Simulation summary

| crystal | space group | functional | result | observed |
|---|---|---|---|---|
| olivine ferric phosphate | - | HSE06 hybrid DFT | max. abs. magnetic moment per Fe atom (within atomic spheres) 4.01 μ_B | ordered moment = 4.15 μB (for Fe, at 2 K, by neutron diffraction, on a powder) |
| Cs₃Ag₂CdF₉ | #164 | HSE06 hybrid DFT | max. abs. magnetic moment per Ag atom (within atomic spheres) 0.61 μ_B; max. abs. magnetic moment per F atom (within atomic spheres) 0.11 μ_B | - |
| NiAl₂GeO₆ | #146 | HSE06 hybrid DFT | max. abs. magnetic moment per Ni atom (within atomic spheres) 1.70 μ_B | - |
| CaCr₂F₁₂ | #2 | HSE06 hybrid DFT | max. abs. magnetic moment per Cr atom (within atomic spheres) 0.84 μ_B | - |
| Ti₃AsTe₃ | #176 | HSE06 hybrid DFT | max. abs. magnetic moment per Ti atom (within atomic spheres) 0.68 μ_B | - |
| K₃CuNi₂F₉ | #12 | HSE06 hybrid DFT | max. abs. magnetic moment per Ni atom (within atomic spheres) 1.74 μ_B; max. abs. magnetic moment per Cu atom (within atomic spheres) 0.82 μ_B | - |
| Ag2MnSnBr6 | R-3 | HSE06 hybrid DFT | max. abs. magnetic moment per Mn atom (within atomic spheres) 4.57 μ_B | - |
| FeAuI₄ | #82 | HSE06 hybrid DFT | max. abs. magnetic moment per Fe atom (within atomic spheres) 3.86 μ_B; max. abs. magnetic moment per I atom (within atomic spheres) 0.11 μ_B | - |
| WBrCl₃ | #2 | HSE06 hybrid DFT | max. abs. magnetic moment per W atom (within atomic spheres) 1.15 μ_B | - |
| AuTeO₄ | #14 | HSE06 hybrid DFT | max. abs. magnetic moment per Au atom (within atomic spheres) 0.48 μ_B | - |
| CoMn₃O₈ | #186 | HSE06 hybrid DFT | max. abs. magnetic moment per Mn atom (within atomic spheres) 2.62 μ_B; max. abs. magnetic moment per Co atom (within atomic spheres) 0.98 μ_B | - |
| K₂FeCl₄ | #4 | HSE06 hybrid DFT | max. abs. magnetic moment per Fe atom (within atomic spheres) 3.48 μ_B | - |
| RbAgCoCl₄ | #11 | HSE06 hybrid DFT | max. abs. magnetic moment per Co atom (within atomic spheres) 2.58 μ_B | - |
| CuMgO₂ | #141 | HSE06 hybrid DFT | max. abs. magnetic moment per Cu atom (within atomic spheres) 0.73 μ_B; max. abs. magnetic moment per O atom (within atomic spheres) 0.14 μ_B | - |
| C₂H₆CoO₆ | #14 | HSE06 hybrid DFT | max. abs. magnetic moment per Co atom (within atomic spheres) 2.65 μ_B | - |
| C₇H₄CuN₄O₃ | #2 | HSE06 hybrid DFT | max. abs. magnetic moment per Cu atom (within atomic spheres) 0.79 μ_B | - |
| ordered CuBr₀.₅Cl₁.₅ | #12 | HSE06 hybrid DFT | max. abs. magnetic moment per Cu atom (within atomic spheres) 0.66 μ_B; max. abs. magnetic moment per Br atom (within atomic spheres) 0.17 μ_B; max. abs. magnetic moment per Cl atom (within atomic spheres) 0.15 μ_B | - |
| NaAgFeBr₅ | #15 | HSE06 hybrid DFT | max. abs. magnetic moment per Fe atom (within atomic spheres) 3.91 μ_B; max. abs. magnetic moment per Br atom (within atomic spheres) 0.13 μ_B | - |
| 4H-strontium manganite | - | HSE06 hybrid DFT | max. abs. magnetic moment per Mn atom (within atomic spheres) 2.55 μ_B | SrMnO3 (cubic, Pm-3m): ordered moment = 2.6 μB (for Mn, 77 K) |
| MgNiSnO(PO₄)₂ | #62 | HSE06 hybrid DFT | max. abs. magnetic moment per Ni atom (within atomic spheres) 1.74 μ_B | - |
| SrNi₂Fe(PO₄)₃ | #74 | HSE06 hybrid DFT | max. abs. magnetic moment per Fe atom (within atomic spheres) 4.08 μ_B; max. abs. magnetic moment per Ni atom (within atomic spheres) 1.73 μ_B | - |
| AgRuCl₄ | #2 | HSE06 hybrid DFT | max. abs. magnetic moment per Ru atom (within atomic spheres) 0.73 μ_B | - |
| WTeS | F-43m | HSE06 hybrid DFT | max. abs. magnetic moment per W atom (within atomic spheres) 0.26 μ_B | - |
| Cs₂CaFeI₆ | #12 | HSE06 hybrid DFT | max. abs. magnetic moment per Fe atom (within atomic spheres) 3.67 μ_B | - |
| Ag₆NiF₁₂ | #148 | HSE06 hybrid DFT | max. abs. magnetic moment per Ni atom (within atomic spheres) 1.67 μ_B; max. abs. magnetic moment per Ag atom (within atomic spheres) 0.42 μ_B; max. abs. magnetic moment per F atom (within atomic spheres) 0.15 μ_B | - |
| CaCu₃Ni₄O₁₂ | #204 | HSE06 hybrid DFT | max. abs. magnetic moment per Ni atom (within atomic spheres) 1.01 μ_B; max. abs. magnetic moment per O atom (within atomic spheres) 0.11 μ_B | - |
| C₁₄H₈CuN₆O₂ | #2 | HSE06 hybrid DFT | max. abs. magnetic moment per Cu atom (within atomic spheres) 0.65 μ_B | - |
| FrTi2Br7 | P21/m | HSE06 hybrid DFT | max. abs. magnetic moment per Ti atom (within atomic spheres) 0.83 μ_B | - |
| Bi₂OsO₆ | #2 | HSE06 hybrid DFT | max. abs. magnetic moment per Os atom (within atomic spheres) 0.64 μ_B; max. abs. magnetic moment per O atom (within atomic spheres) 0.17 μ_B | - |
| MgV8O20 | Pm | HSE06 hybrid DFT | max. abs. magnetic moment per V atom (within atomic spheres) 0.69 μ_B | - |
| BiNi₂BP₂O₁₀ | #11 | HSE06 hybrid DFT | max. abs. magnetic moment per Ni atom (within atomic spheres) 1.74 μ_B | - |
| SrCdTc₂O₈ | #82 | HSE06 hybrid DFT | max. abs. magnetic moment per Tc atom (within atomic spheres) 0.42 μ_B | - |